Calculated properties

We ran r²SCAN on the (010) face of orthorhombic scandium iron silicide ScFe4Si2 in Pnnm (Sc termination above Fe) and found that its work function φ is 3.3 eV. We ran r²SCAN on monoclinic scandium copper silicide Sc3CuSi3 in C2/m and found that its elastic constant C44 is 91.2 GPa, its elastic constant C55 is 71.7 GPa, its elastic constant C66 is 74.9 GPa, its elastic constant C15 is 1.9 GPa, its elastic constant C25 is 3.5 GPa and its elastic constant C35 is 1.4 GPa. When monoclinic BeRh2SiS6 in P21/c (no spin) is calculated with r2SCAN+rVV10, the density is 4.19 g cm⁻³ and the cohesive energy (E_coh) is 4.55 eV/atom. We ran HSE06 on Tb substituting for Ag in orthorhombic silver indium sulfide (remark: further charges may be stable; 4f levels left out) and found that its transition level ε(+2/+1) measured from the VBM is 1.51 eV, its transition level ε(+2/+1) measured down from the CBM is 0.10 eV, its transition level ε(+1/0) measured from the VBM is 1.58 eV and its transition level ε(+1/0) measured down from the CBM is 0.02 eV. When the (010) face of orthorhombic BaCu2SiS4 in I222 is calculated with r²SCAN, the VBM depth below vacuum is 5.1 eV. We ran HSE06 on cubic Mg4La4Zn3CdIn4 in P-43m and found that its formation enthalpy is -0.4 eV/atom. When fergusonite lutetium niobate in C2/c is calculated with a fit to the RPA's screening (on r2SCAN's bands), the range-separation parameter is 1.49 Å⁻¹. We ran SevenNet-l3i5 (machine-learned potential) on monoclinic Cu2CdSiSe3Te in Cm (at 0.5 GPa) and found that its arithmetic mean of the Voigt and Reuss shear moduli is 19.02 GPa, its isotropic Young's modulus in the Voigt–Reuss–Hill (VRH) scheme is 51.43 GPa, its isotropic Poisson ratio (VRH) is 0.352, its vL (polycrystal) is 3.919 km/s, its S-wave velocity of the polycrystalline material is 1.874 km/s and its θD from elastic constants is 216.8 K. We ran HSE06 on monoclinic Rb4H2ClF in P2/m and found that its computed Eg is 4.2 eV. We ran r²SCAN on hexagonal manganese zinc indium carbide Mn4ZnInC2 in P-6m2 and found that its elastic constant C11 is 280 GPa, its elastic constant C12 is 80.9 GPa, its elastic constant C13 is 71.5 GPa, its elastic constant C33 is 254 GPa and its elastic constant C44 is 89.4 GPa. When monoclinic iron vanadium oxide Fe2V2O7 in C2/c is calculated with PET-OMat-S (machine-learned potential), the cell volume per atom is 14 Å3/atom. We ran r²SCAN on hexagonal LuAgSn intermetallic in P63mc and found that its cell volume per atom is 23 Å3/atom. We ran r²SCAN on trigonal cesium sodium cadmium fluoride Cs3NaCd2F9 in P-3m1 and found that its cell volume per atom is 18 Å3/atom. We ran GFN1-xTB (tight binding) on monoclinic SnGeSi3 in C2/m and found that its bulk modulus is 77 GPa. When orthorhombic Hf5Ge2Sb2 in Cmce is calculated with r²SCAN, the Ge–Ge nearest-neighbor distance is 2.73 Å, the distance between the nearest hafnium and germanium atoms is 2.75 Å and the distance between the nearest hafnium and antimony atoms is 2.89 Å. When monoclinic Sc8PtZn2 intermetallic in C2/m is calculated with r²SCAN, the total spin magnetic moment with spin-orbit coupling is 1.33 μB per formula unit. When KIO4 in I41/a is calculated with r2SCAN with HSE06 band edges (remark: only lower bounds), the p-type Fermi-level pinning energy relative to the valence band maximum is 2.36 eV. When orthorhombic Rb5NbS4Cl2 in Amm2 is calculated with r2SCAN+rVV10, the E_above_hull is 61 meV atom⁻¹, the cohesive energy (E_coh) is 3.84 eV/atom and the density is 2.86 g cm⁻³. When Mg on Ga's site in monoclinic Ga2S3 in Cc (site 4a at 0 0.07 0) is calculated with r2SCAN with HSE06 band edges (remark: further charges may be stable), the ZPL energy for electron capture by the 0 charge state is 2.08 eV, the Franck–Condon relaxation energy on electron trapping by the 0 charge state is 0.44 eV, the average vibrational quantum for electron capture by a centre of charge 0 is 35 meV, the Huang–Rhys factor (lower bound) for electron capture in the 0 charge state is 12.5, the classical energy barrier to non-radiative electron capture by the defect in charge state 0 is 1.54 eV and the PL peak position for radiative electron capture by the 0 charge state is 1.64 eV. We ran PET-MAD-S 1.6 (machine-learned potential) on Hf2CN4 in P-3m1 and found that its min. optical phonon freq. at Γ (imag. as negative) is 114.5 cm-1. When monoclinic thulium molybdenum carbide Tm2Mo2C3 in C2/m is calculated with r²SCAN, the G is 90.9 GPa, the modulus of elasticity in tension is 232 GPa, the ν is 0.28, the density is 9.38 g cm⁻³, the inverse volume compressibility is 172 GPa and the universal anisotropy index A^U is 0.22. When monoclinic Pb3Zn2SeSTe3 in Cm is calculated with HSE06, the computed Eg is 1.0 eV. When rhombohedral zinc iron chromium oxide Zn2Fe3CrO8 in R-3m is calculated with r2SCAN+U and HSE06, the wavenumber of the most intense infrared band is 369 cm-1, the absolute infrared intensity of the most intense band is 2396 km/mol, the summed IR intensity ΣI_IR is 10345 km/mol and the frequency of the highest polar LO mode is 661 cm-1. We ran dielectric-dependent hybrid r2SCAN on hexagonal beryllium oxide (BeO) in P63mc and found that its computed Eg is 11.8 eV. In the lab, BeO (wurtzite, P63mc) shows a band gap of 10.6 eV. When HfCoSi3 in Cmmm is calculated with r²SCAN, the formation enthalpy is -0.5 eV/atom. When I4/mmm XeF2(101) on P3221 SiO2(10-10) is calculated with r2SCAN+rVV10, the closest atomic contact across the interface is 1.58 Å. When orthorhombic CaYNi4In2 intermetallic in Pmm2 is calculated with r²SCAN, the bare plasma frequency ωpl is 3.72 eV, the root-mean-square Fermi velocity is 3.71 ×10⁵ m/s, the resistivity–mean free path product (ρλ) is 14.6 ×10⁻¹⁶ Ω m², the smallest intraband plasma frequency is 3.61 eV, the largest principal value of ωp is 3.81 eV and the ρλ product along the best axis is 13.3 ×10⁻¹⁶ Ω m². We ran r2SCAN+rVV10 shifted to the HSE06 gap on monoclinic K2ThI4Br2 in C2/m and found that its direct absorption onset at α = 1 μm⁻¹ is 4.20 eV, its computed blueshift of the absorption onset from the bandgap is 0.20 eV, its direct absorption onset at α = 10 μm⁻¹ is 4.34 eV, its α_direct at λ = 589 nm is 0.00 per μm and its ideal solar cell efficiency for a 0.5 μm thick absorber with direct absorption only is 0.0 %. We ran r2SCAN+rVV10 shifted to the HSE06 gap on monoclinic C12H10N4O6 in C2/c and found that its direct absorption onset at α = 1 μm⁻¹ is 2.88 eV, its computed blueshift of the absorption onset from the bandgap is 0.01 eV, its direct absorption onset at α = 10 μm⁻¹ is 2.98 eV, its α_direct at λ = 589 nm is 0.00 per μm and its ideal solar cell efficiency for a 0.5 μm thick absorber with direct absorption only is 5.9 %. When Li substituting for Cu in a sheet of copper germanate (CuGeO3) (1 in 6) is calculated with r2SCAN+rVV10, the CBM depth below vacuum is 6.9 eV. When BaCaFeN2 in C2/m is calculated with HSE06, the high-frequency dielectric constant is 6.37, the refractive index is 2.52, the birefringence magnitude is 0.328, the electronic zero-frequency reflectivity R(0) is 0.187 and the αe is 15.1 Å³ per formula unit. We ran rVV10 on monoclinic NaAlP2Se6 in C2 and found that its formation enthalpy is -0.5 eV/atom.